{"formula": "BaCsH₆Ir", "sg": "F4̄3m", "xc": "r²SCAN", "volume [Å³ per atom]": 16.3}
{"formula": "Th2Ru5B4", "sg": "Fmmm", "case": "substrate: Si(001)", "xc": "r²SCAN", "misfit strain for the best simple lattice match to Si(001) [%]": 13.6, "MCIA on the silicon (001) substrate for mismatch up to 2% [Å²]": 178}
{"formula": "BiSb₃Te₆", "sg": "Pm", "case": "two-dimensional structure, 1L nanosheet", "xc": "PBE+D3(BJ)", "cleavage energy [J/m2]": 0.45}
{"formula": "AuCu3-type ScIn3", "sg": "Pm-3m", "xc": "PBEsol", "crystallographic density D_x [g/cm^3]": 7.319, "average nearest-neighbor distance [Å]": 3.149, "lattice parameter along the a axis [Å]": 4.454, "average distance from the Sc site to its 12 nearest neighbors [Å]": 3.149, "lab value": "a = 4.477 Å (Cu3Au type)"}
{"formula": "cubic AgBiCs₂I₆", "xc": "r²SCAN", "crystallographic density D_x [g/cm^3]": 4.98, "decomposition energy (negative if stable) [meV per atom]": 19, "E_coh [eV per atom]": 2.42}
{"formula": "BaZnO2", "sg": "P3121", "xc": "PBE", "crystallographic density D_x [g/cm^3]": 5.64, "decomposition energy (negative if stable) [meV per atom]": -16, "E_coh [eV per atom]": 4.34}
{"formula": "CdSSe₂Zn₂", "sg": "I4̄m2", "case": "constrained to the MgZn₂SSe₂ lattice", "xc": "LAK", "computed direct gap E_g,dir [eV]": 2.239}
{"formula": "matlockite-type BrFSr", "sg": "P4/nmm", "xc": "PET-OMAD-S (machine-learned potential)", "stiffness matrix element C44 [GPa]": 26.27, "VRH Poisson's ratio": 0.275, "v_L (polycrystal) [km/s]": 3.876, "polycrystalline shear wave velocity [km/s]": 2.158, "Debye temperature derived from elastic moduli [K]": 258.4}
{"formula": "N₃Sn", "sg": "R3̄m", "xc": "LDA", "computed band gap [eV]": 0.00}
{"formula": "AlGeTi₃", "sg": "Pm3̄m", "xc": "r²SCAN", "formation energy from the elements [eV per atom]": 0.23}
{"formula": "CaMg₂N₂", "sg": "P3̄m1", "xc": "MS2", "CBM effective mass [m_0]": 0.22}
{"formula": "ClH₃KO₄P", "sg": "P6₃mc", "xc": "r²SCAN+rVV10", "magnetic moment per atom [μ_B/atom]": 0.00}
{"formula": "MgO", "sg": "Fm3̄m", "case": "+3% shear deformation between [001] and [110]", "xc": "PBEsol", "average nearest-neighbor distance [Å]": 2.108, "shortest O–neighbor distance in the first coordination shell [Å]": 2.108, "longest O–neighbour distance in the first coordination sphere [Å]": 2.108}
{"formula": "C₆MoW₅", "sg": "P6̄2m", "xc": "r²SCAN", "volume [Å³ per atom]": 10.4}
{"formula": "As₂BeMgZn", "sg": "P3m1", "xc": "r²SCAN+rVV10", "crystallographic density D_x [g/cm^3]": 4.63, "E_coh [eV per atom]": 3.08}
{"formula": "iron pyrite (FeS₂)", "case": "at 10 gigapascals", "xc": "PBEsol", "VRH Poisson's ratio": 0.201, "v_L (polycrystal) [km/s]": 9.090, "polycrystalline shear wave velocity [km/s]": 5.561, "Debye temperature derived from elastic moduli [K]": 798.3, "lab value": "FeS2 (Pa-3) at ambient pressure: transverse speed of sound 5.01 km/s (from the shear modulus and density), Debye temperature 637 K (calorimetric, near 0 K, from T^3 law); FeS2 (pyrite, Pa-3) at ambient pressure: Poisson's ratio 0.16, longitudinal speed of sound 8.1 km/s (isotropic polycrystalline average)"}
{"formula": "BiKPb₂Te", "sg": "R3m", "xc": "r²SCAN+rVV10", "magnetic moment per atom [μ_B/atom]": 0.00}
{"formula": "AlInO₄Si", "sg": "P6₃", "xc": "r²SCANh", "computed direct band gap [eV]": 2.84, "crystallographic density D_x [g/cm^3]": 3.34}
{"formula": "F₆NbV", "sg": "P312", "xc": "r²SCAN+U", "site magnetic moment (max.) [μ_B]": 2.21, "spontaneous magnetization [T]": 0.44}
{"formula": "F₆H₃N", "sg": "R3", "xc": "r²SCAN+D4", "crystallographic density D_x [g/cm^3]": 1.90, "decomposition energy (negative if stable) [meV per atom]": 35}
{"formula": "S₄Se₂Sn₃", "sg": "P1̄", "case": "two-dimensional structure, 1L nanosheet", "xc": "PBE+D3(BJ)", "directional harmonic mean hole mass ⟨1/m_h*⟩⁻¹ [m_0]": 0.452}
{"formula": "CdCs₂GeTe₄", "sg": "I4̄2m", "xc": "r²SCAN+rVV10", "volume [Å³ per atom]": 37.8}
{"formula": "(100)-oriented B₂ScTa surface", "sg": "Pmn2₁", "case": "film thickness 9.4 Å", "xc": "rev-vdW-DF2", "work function φ [eV]": 3.82}
{"formula": "TiPtSe2Te2", "sg": "Cm", "case": "sheet, 1 layer", "xc": "r²SCAN+D3(BJ)", "cleavage energy [J/m2]": 0.41}